According to r²SCAN+D3(BJ)-ATM, Ag2ScGaSe2Te2 (C2) has a hole mass (harmonic mean over directions) of 0.663 m_e.
In experiments on GaP (F-43m), the hole mass is 0.5 m_e (298 K). According to DFT-LDA, wurtzite GaP (P6₃mc) has a hole mass (harmonic mean over directions) of 0.251 m_e.
At the r2SCAN meta-GGA level, orthorhombic Mg₂PtO₄ (Cmmm) shows a hole mass (harmonic mean over directions) of 1.630 m_e.
According to mBEEF, triclinic BeInAlSe₃S (P1) (remark: doubtful) has a hole mass (harmonic mean over directions) of 0.641 m_e.
At the r²SCAN+D3(BJ) level, monoclinic CsLiSnBr₂Cl₄ (C2) (remark: doubtful) shows a hole mass (harmonic mean over directions) of 4.962 m_e.
In experiments on unstrained Bi2O2Se (I4/mmm), the hole mass is 2.41 m_e (single crystal, longitudinal, ARPES). At the PBEsol+D3(BJ) level, Bi2O2Se (I4/mmm) (+0.75% uniaxial strain along [100]) shows a hole mass (harmonic mean over directions) of 0.464 m_e.
At the r2SCAN meta-GGA level, Cs2AuCl (P4/mmm) shows a hole mass (harmonic mean over directions) of 0.618 m_e.
At the rev-vdW-DF2 level, tetragonal ScAuF₄ (P4/mmm) (remark: doubtful) shows a hole mass (harmonic mean over directions) of 3.993 m_e.
According to r2SCAN meta-GGA, hexagonal CaAlAsO (P6₃mc) has a hole mass (harmonic mean over directions) of 0.347 m_e.
According to vdW-DF-cx+U, CoSeBr (C2/m) has a hole mass (harmonic mean over directions) of 1.539 m_e.
According to rMGGAC, Au2Al2Se3Te (C2) (remark: doubtful) has a hole mass (harmonic mean over directions) of 0.790 m_e.
According to BLYP, tetragonal Rb₂SeBr₄ (I4/mmm) (remark: doubtful) has a hole mass (harmonic mean over directions) of 8.506 m_e.
According to TASK, monoclinic LaAgSe₂ (P2/m) has a hole mass (harmonic mean over directions) of 0.712 m_e.
At the r2SCAN meta-GGA level, Al4BP5 (I-4m2) shows a hole mass (harmonic mean over directions) of 0.373 m_e, a shear modulus (Hill average) of 58.97 GPa, a Young's modulus (Hill average) of 147.7 GPa, an elastic constant C11 of 182.3 GPa and an elastic constant C12 of 36.03 GPa.
At the DFT (PBEsol) level, tetragonal KTaP₂ (I4̄2d) shows a hole mass (harmonic mean over directions) of 0.560 m_e.
At the vdW-DF3-opt2 level, Sr2Ca2SiGeO8 (C2) (remark: doubtful) shows a hole mass (harmonic mean over directions) of 1.908 m_e.
According to MS1, N2H8AtCl (F-43m) (remark: doubtful) has a hole mass (harmonic mean over directions) of 1.999 m_e.
According to rSCAN, cubic CdHg₃S₄ (P4̄3m) (on the lattice of MgHg3S4) has a hole mass (harmonic mean over directions) of 0.118 m_e.
According to r²SCAN+D3(BJ), Hf3S5Se (Cm) (+2.25% shear strain between [010] and [100]) has a hole mass (harmonic mean over directions) of 0.408 m_e, an energy relative to the unstrained cell of 0.848 meV/atom and a shear stress of 0.539 GPa.
At the HISS level, CH7N7O4 (Pc) (-3% biaxial strain in the (001) plane) (remark: doubtful) shows a hole mass (harmonic mean over directions) of 3.380 m_e.
At the GLLB-SC level, half-Heusler ZrPtPb shows a hole mass (harmonic mean over directions) of 0.309 m_e.
At the LMBJ level, trigonal AlInSi₂S₆ (P312) shows a hole mass (harmonic mean over directions) of 2.593 m_e.
At the r²SCAN+D4 level, triclinic C₁₆H₃₀Si₂ (P1̄) (at 0.5 GPa) shows a hole mass (harmonic mean over directions) of 2.811 m_e.
According to HSE06 hybrid DFT, trigonal BaNiZnBr₆ (P312) (remark: doubtful) has a hole mass (harmonic mean over directions) of 1.633 m_e.